Simulation summary

According to DD-r2SCANH, RbTaSI₄ (space group C2) (on the lattice of RbTaSBr4) has a calculated minimum direct band gap of 1.909 eV.
At the vdW-DF3-opt1 level, TeS (space group P1) (at 1 GPa) shows a calculated minimum direct band gap of 0.570 eV.
At the OFR2 level, foordite tin niobate (+1.5% biaxial strain in the (001) plane) shows a calculated minimum direct band gap of 1.997 eV.
At the r2SCAN meta-GGA level, Rb₃NbSeTe₃ (space group R3m) (+2.4% biaxial strain in the (0001) plane) shows a calculated minimum direct band gap of 1.536 eV.
At the mBEEF level, AgBiO2 (space group C2/m) shows a calculated minimum direct band gap of 2.558 eV.
According to CAM-B3LYP, PdTeBr (space group C2/m) has a calculated minimum direct band gap of 3.649 eV.
According to r2SCAN meta-GGA, alpha-boron (space group R3̄m) (+0.8% uniaxial strain along [11-20]) has a calculated minimum direct band gap of 2.100 eV. As measured, B (amorphous) has a smallest direct gap of 1.38 eV (film, from spectral dependence of imaginary permittivity, optical constants).
At the DFT (PBEsol) level, the (001) surface plane of calcium carbonate-IIIb (space group P1̄) (12.4 Å film) shows a calculated minimum direct band gap of 4.479 eV.
At the HSE06 hybrid DFT level, half-Heusler ZrPdSn (+1% biaxial strain in the (111) plane) shows a calculated minimum direct band gap of 1.401 eV, a strain energy E_s of 3.123 meV atom⁻¹ and a mean biaxial stress (tension positive) of 2.433 GPa.
According to WC, Mg₃ZnSe₄ (space group Amm2) (+2% biaxial strain in the (010) plane) has a calculated minimum direct band gap of 1.791 eV.
According to DD-r2SCANH, HfSnO₄ (space group Cmmm) (-4.5% biaxial strain in the (001) plane) has a calculated minimum direct band gap of 5.407 eV.
According to HSE06+D3(BJ), As₄Se₄Br₃Cl (space group Cm) (on the lattice of Sb4Se4Br3Cl) has a calculated minimum direct band gap of 1.397 eV.
At the N12-SX level, InGeTe₃ (space group P3̄1m) (-0.5% biaxial strain in the (0001) plane) shows a calculated minimum direct band gap of 1.221 eV.
According to HSE06 hybrid DFT, CaCu₂SiSe₄ (space group I4̄2m) has a calculated minimum direct band gap of 2.452 eV.
At the HSE06 hybrid DFT level, GaAlBP₃ (space group Imm2) shows a calculated minimum direct band gap of 1.611 eV.
At the GW (G0W0@r2SCAN) level, GaAl₄N₅ (space group I4/m) (+0.5% uniaxial strain along [001]) shows a calculated minimum direct band gap of 5.607 eV.
According to SOGGA11, Li3VO4 (space group P2/c) (on the lattice of Li3NbO4) has a calculated minimum direct band gap of 2.634 eV. In the lab, unstrained Li3VO4 (Pmn21) shows an optical gap of 3.87 eV (single crystal, UV-visible transmission edge).
At the TPSSh level, HfAuIn (space group F4̄3m) shows a calculated minimum direct band gap of 1.085 eV.
At the HSE06 hybrid DFT level, ZnGa₄As₄S (space group R3m) shows a calculated minimum direct band gap of 1.474 eV.
At the HSE06 hybrid DFT level, RuTe2 (space group Pa-3) (at 1 GPa) shows a calculated minimum direct band gap of 1.015 eV.
According to QSGW, perovskite rubidium calcium hydride has a calculated minimum direct band gap of 7.035 eV.
According to r2SCAN+D3(BJ), Hf₂ZrTiS₄Se₄ (space group C2/m) has a calculated minimum direct band gap of 0.459 eV.
At the r2SCANh level, InGaN₂ (space group P3m1) shows a calculated minimum direct band gap of 1.357 eV. In experiments on In0.5Ga0.5N (alloy, wurtzite, P63mc), the band gap is 1.75 eV (film, 295 K, optical absorption).
According to GLLB-SC, beta-cristobalite-type GeO2 (space group I-42d) (+2% biaxial strain in the (001) plane) has a calculated minimum direct band gap of 7.093 eV. In experiments on unstrained GeO2 (rutile, P42/mnm), the band gap is 4.68 eV.